Calculated properties

[PBE] BaFe2O4 (barium monoferrite) (P6_322): energy of formation = -1.8 eV per atom
[GW (G₀W₀@r2SCAN)] NaTaF6 (sodium hexafluorotantalate) (R-3): calculated band gap = 11.8 eV
[r2SCAN, from the optical spectrum] PbTh2 (I4/mcm), wavelength: 633, thickness: 10: plasma energy of the free electrons = 3.60 eV
[r2SCAN+rVV10] Cs2HgCl4 (Pnma): energy of formation = -1.7 eV per atom
[r2SCAN+rVV10] TiGeTe4 (Cmc2_1): density = 6.17 g/cm³, energy above competing phases = 8 meV/atom, cohesive energy = 3.60 eV/atom
[PBE] Mo (molybdenum), at p = 15 GPa: volume = 15 Å³ per atom [measured: Mo (Im-3m) at ambient pressure: volume 15.57 Å³/atom (diffraction)]
[r2SCAN] Ga2InP2As (Imm2): calculated band gap = 0.9 eV
[r2SCAN+rVV10] CaAcTeI3 (P21/m): net moment = 0.0 μB per atom
[r2SCANh] Ruddlesden-Popper ZrBa2O4: calculated band gap = 4.5 eV
[r2SCAN] Ag5O9S2 (Imm2) (remark: the magnetic order is undecided): net moment = 0.0 μB per atom
[PBE] PbSb2O6-type strontium metaantimonate: calculated smallest direct gap = 3.201 eV
[r2SCAN] olivine-type Ca2SiSe4: calculated least direct gap = 2.88 eV
[r2SCAN] Ba3Se2Cl2 (R-3m): density = 4.33 g/cm³, energy above competing phases = 26 meV/atom, cohesive energy = 4.57 eV/atom
[PBEsol] Ga3AsSb2 (I-4m2), +2.4% [001] uniaxial strain, lateral dimensions fixed: lowest optical phonon at the zone centre (negative if imaginary) = 52.50 cm⁻¹
[PBE+D3(BJ)] Sn3MgO4 (P4mm): mean electron mass = 0.49 electron masses
[HSE06] Mg3NF3 (Pm-3m): calculated band gap = 5.4 eV